alpha-TeO2 (P41212): theory against experiment

Longitudinal speed of sound: calculated: r2SCAN meta-GGA 3.38 km/s | expt.: 3.472 km/s (tetragonal, 293 K, Hill average from single-crystal constants, ultrasonic pulse); 3.512 km/s (tetragonal, 298 K, Hill average from single-crystal constants, ultrasonic pulse)
Volume: calculated: revPBE+D3 14.72 Å³/atom; rev-vdW-DF2 14.76 Å³/atom; r2SCAN meta-GGA 15.06 Å³/atom; MS2 14.87 Å³/atom; DFT-LDA 13.73 Å³/atom; vdW-DF-cx 14.44 Å³/atom; PET-OMAD-S (machine-learned potential) 14.5 Å³/atom; GGA-PBE 15.74 Å³/atom; TM 14.34 Å³/atom; GGA-PBEsol 14.42 Å³/atom; HSE06 hybrid DFT 15.36 Å³/atom; r2SCAN+U 15.06 Å³/atom; PBE0 15.3 Å³/atom; revPBE 17.33 Å³/atom | expt.: 14.66 Å³/atom (diffraction); 14.70 Å³/atom (diffraction)
Lattice constant a: calculated: DFT-LDA 4.743 Å; HSEsol 4.785 Å; vdW-DF2 5.066 Å; r2SCAN meta-GGA 4.845 Å; PBE0 4.877 Å; HSE06 hybrid DFT 4.868 Å; r2SCAN0 4.798 Å; vdW-DF-cx 4.813 Å; revPBE 5.144 Å; GGA-PBEsol 4.821 Å; HSE06+D3 4.766 Å; SCAN 4.832 Å; RPBE 5.195 Å; AM05 4.893 Å | expt.: 4.811 Å (powder X-ray diffraction)
Formation energy: calculated: DFT-LDA -1.292 eV/atom; BEEF-vdW -1.004 eV/atom; MS2 -1.071 eV/atom; r2SCAN meta-GGA -1.056 eV/atom; revPBE+D3 -0.964 eV/atom; MS-B86bl -0.902 eV/atom; GGA-PBE -0.976 eV/atom; BLYP -0.943 eV/atom; HSE06 hybrid DFT -0.933 eV/atom; PBE0 -0.941 eV/atom; SCAN -1.092 eV/atom; revTPSS -1.023 eV/atom; SevenNet-l3i5+D3(BJ) (machine-learned potential) -1.094 eV/atom; r2SCAN, corrected for spin-orbit coupling -1.037 eV/atom | expt.: -321.6 kJ/mol, or -1.111 eV/atom (formation enthalpy, combustion calorimetry); -77.3 kcal/mol, or -1.12 eV/atom (formation enthalpy, 298 K); -324.8 kJ/mol, or -1.122 eV/atom (formation enthalpy); -77.75 kcal/mol, or -1.124 eV/atom (formation enthalpy, 298 K)
Heat capacity at 300 K: calculated: r2SCAN meta-GGA 60.3 J/(K mol TeO2) | expt.: 16 cal/(mol K) (heat capacity, 298 K); 63.9 J/(mol K) (heat capacity, 298 K); 15.89 cal/(mol K) (heat capacity, 298 K); 66.5 J/(mol K) (heat capacity, 298 K)
Cohesive energy: calculated: GGA-PBE 3.86 eV/atom; r2SCAN meta-GGA 3.71 eV/atom; the RPA on formation and cohesion (on r2SCAN's orbitals) 3.46 eV/atom; r2SCAN+rVV10 3.85 eV/atom; AFQMC on cohesion (with the RPA's size correction) 3.66 eV/atom; diffusion Monte Carlo on cohesion (with LDA's fixed nodes) 3.51 eV/atom | expt.: 3.57 eV per atom (heats of formation)
C13: calculated: MACE-MPA-0 (machine-learned potential) 20.44 GPa; GGA-PBEsol 20.53 GPa; r2SCAN meta-GGA 18.3 GPa | expt.: 21.2 GPa (paratellurite, 298 K)
Lattice thermal conductivity at 300 K: calculated: Boltzmann equation in the hybrid HSE06, by the Boltzmann equation in HSE06 3.16 W/(m K); Boltzmann equation in the hybrid HSE06 3.2 W/(m K); r2SCAN meta-GGA 3.2 W/(m K) | expt.: 3 W/(m K) (thermal conductivity, paratellurite, single crystal)
C12: calculated: GGA-PBEsol 43.34 GPa; r2SCAN meta-GGA 47.1 GPa; MACE-MPA-0 (machine-learned potential) 32.63 GPa | expt.: 48.6 GPa (paratellurite, 298 K); 55.1 GPa (single crystal, resonant ultrasound down to 10 K); 51 GPa (paratellurite, single crystal, constant electric field); 51.2 GPa (tetragonal, single crystal, 298 K)
Highest zone-center phonon (calculated without LO-TO splitting): calculated: r2SCAN+rVV10 775 cm⁻¹; HSE06 hybrid DFT 813 cm⁻¹; GGA-PBEsol 723 cm⁻¹; r2SCAN+D4 779 cm⁻¹; r2SCAN meta-GGA 779.6 cm⁻¹; r2SCAN+D3(BJ) 779.4 cm⁻¹ | expt.: 786 cm⁻¹ (single crystal, 85 K, Raman scattering); 784 cm⁻¹ (alpha-TeO2 tetragonal, single crystal, polarized Raman)